B6C (R-3m) by DFT (r2SCAN) -> ω_p 1.37 eV, √⟨v_F²⟩ 2.46 ×10⁵ m/s, product of resistivity and mean free path 75.8 ×10⁻¹⁶ Ω m², lowest Drude plasma frequency 1.24 eV, maximum plasma frequency 1.44 eV, product of resistivity and electron mean free path along the most favourable axis 75.1 ×10⁻¹⁶ Ω m²
BaCrS3 (P63/mmc), (10-10) surface, 17.1 Å film by DFT (r2SCAN) -> density of states within about 0.2 eV of the Fermi energy 0.622 states/eV per atom, spin polarization ratio near the Fermi energy 82.71 %, maximum spin magnetic moment on a single atom 2.373 μB
Cd5HgSTe5 (Pmm2, No. 25) by hybrid DFT (HSE06) -> theoretical band gap 1.1 eV
YPSe3S (P-1) by r2SCAN and r2SCAN+rVV10 -> electronic part of the relative permittivity (ε_el) 5.75, lattice contribution to the static dielectric constant 2.94, refractive index 2.40, birefringence Δn 0.369, normal-incidence reflectance below the band gap 0.169, high-frequency polarizability α_∞ 22.9 Å³ per formula unit
SrLa3Mn4O12 (Im-3m, No. 229) by r2SCAN+U -> reflectance dip wavelength 480 nm, reflectance at the local minimum of the reflection spectrum 4 %
NpSn2Cl8 (C2/m, No. 12) by r2SCAN+rVV10 -> energy above the convex hull 61 meV/atom, E_coh 3.66 eV/atom, crystal density 3.95 g/cm³, ΔE_f with SOC -1.619 eV/atom
In2SiF6 (Fm-3m) by derived from HSE06, and from the study of self-trapping (r2SCAN+rVV10, with the carrier's self-interaction removed), with any spin-orbit correction -> theoretical band gap (including any spin-orbit correction) minus the self-trapped hole level depth 0.70 eV
EuZnGe (10-12) surface (P63/mmc, No. 194), terminated by ZnGe over 2 Eu by DFT (r2SCAN) -> magnetization integrated within the sphere around each topmost Eu atom 6.83 μB
2H-YCuO2 by HSE06+BSE -> lowest direct exciton binding energy 1.067 eV, excitation energy of the lowest-lying bright excitonic state 3.467 eV, optical absorption threshold at 10 per micron 3.259 eV, reflectance at 589 nm 16.29 %, index of refraction n for 589 nm light 2.354
CaScPt2Ga2 (11-20) surface (P-3m1, No. 164), slab thickness = 4.4 Å by DFT (r2SCAN) -> surface energy γ 1.3 J/m2
Cs3AgSn2Cl9 (P-3m1, No. 164) by r2SCAN+rVV10 -> ⟨V_Bader⟩(Cs) 38.9 Å^3, ⟨V_Bader⟩(Ag) 17.9 Å^3, ⟨V_Bader⟩(Sn) 18.3 Å^3, ⟨V_Bader⟩(Cl) 31.7 Å^3
Eu6SeO12 (R-3, No. 148) by DFT (r2SCAN) -> magnetization M 1.9 μ_B/atom
Sr4IrGa3 (Pmm2, No. 25) by DFT (r2SCAN) -> compression modulus 37 GPa
CsRbGeCl6 (F-43m, No. 216) by r2SCAN+rVV10 -> crystal density 3.35 g/cm³, decomposition energy (negative if stable) 4 meV/atom, E_coh 3.23 eV/atom
Cs2Li4BiSb (Pmm2, No. 25) by DFT (LDA) (remark: doubtful: it includes the strain energy of another functional's geometry) -> excess enthalpy over a mechanical mixture of Pmmn CsLi2Sb and Pmmn CsLi2Bi 0.787 meV/atom
Ag4Al7 (P1, No. 1) by DFT (r2SCAN) -> distance between the nearest silver and aluminum atoms 2.76 Å, distance between nearest aluminum atoms 2.78 Å
Li2CN2 (I4/mmm), +0.5% biaxial strain in the (001) plane by DFT (r2SCAN) -> mean atomic volume 12 Å³ per atom [experimental value: unstrained Li2CN2 (I4/mmm): volume = 11.78 Å³/atom (diffraction)]
Na2CaBr4 (I4/mmm, No. 139) by rMS-RPBEl -> orientationally averaged effective hole mass (harmonic average) 2.049 m0
Cu3AgCl4 (I-42m, No. 121), +0.8% isotropic strain within the (001) plane by HSEsol -> lowest optical phonon frequency at Γ (imaginary shown as negative) 33.46 1/cm
RuBi2 (Pnnm, No. 58) by DFT (r2SCAN) -> magnetization M 0.0 μ_B/atom
Pnma NiGe(101) on Fm-3m HfO2(110) by r2SCAN+rVV10 (remark: this method failed a lab check: work of separation) -> ideal work of separation 1.33 J/m2
Au12In3Sb (Fmm2, No. 42) by DFT (PBEsol) (remark: doubtful: the k-mesh, or the interpolation on it, may be too coarse) -> lattice parameter a 9.439 Å, unit cell dimension b 12.07 Å, cell length c 10.20 Å
RbCdAsO4 (P21/m) by DFT (r2SCAN) -> effective mass of holes at 3° to the a-axis 6.6 m0, effective mass of holes in the b direction 10 m0, m_h at 3° to the (001) plane normal 36 m0
ordered Cd0.5Zn0.5Se (R3m, No. 160), Se-site vacancy, at (0, 0, 0.62), Wyckoff 3a by r2SCAN+rVV10 with HSE06 band edges -> no-phonon line energy for electron trapping by the defect in charge state +2 0.87 eV, classical barrier for electron capture by multiphonon emission at a center of charge +2 0.00 eV
LaCoNiP2 (I-4m2, No. 119), biaxially strained by +2% in the (001) plane, cell otherwise fixed by DFT (PBEsol) -> lowest optical phonon frequency at Γ (imaginary shown as negative) 109.9 1/cm
Y12Co6Si (Im-3, No. 204) by DFT (r2SCAN) -> number of electrons per f.u. not assigned to any atom 1.45
HgSnSe (Cmcm, No. 63) by r2SCAN+rVV10 -> C44 5.2 GPa, C55 12.9 GPa, C66 25.5 GPa
C14H18O8 (P21, No. 4) by r2SCAN+rVV10 -> carbon 2p occupation number per atom 2.6, DOS-weighted average of E − E_VBM over occupied C 2p states -4.63 eV, hydrogen 1s occupation number per atom 0.7, DOS-weighted average of E − E_VBM over occupied H 1s states -4.50 eV, oxygen 2p occupation number per atom 4.5, DOS-weighted average of E − E_VBM over occupied O 2p states -3.30 eV
orthorhombic nickel monosilicide (001)/eulytite-type bismuth germanate (100) by r2SCAN+rVV10 (remark: this method failed a lab check: work of separation) -> ideal work of separation 1.74 J/m2
InTaF6 (P1, No. 1) by DFT (r2SCAN) -> distance between the nearest tantalum and fluorine atoms 1.90 Å, distance between the nearest indium and fluorine atoms 2.75 Å
TiRuPtGa (I-4m2) by DFT (r2SCAN) -> theoretical band gap with SOC 0.00 eV
ordered Ga0.5Al0.5Sb (R3m, No. 160), temp. 300 K by r2SCAN+rVV10 -> phonon frequency at which cumulative κ_lat reaches 50% of the total 38 1/cm, phonon frequency at which cumulative κ_lat reaches 90% of the total 84 1/cm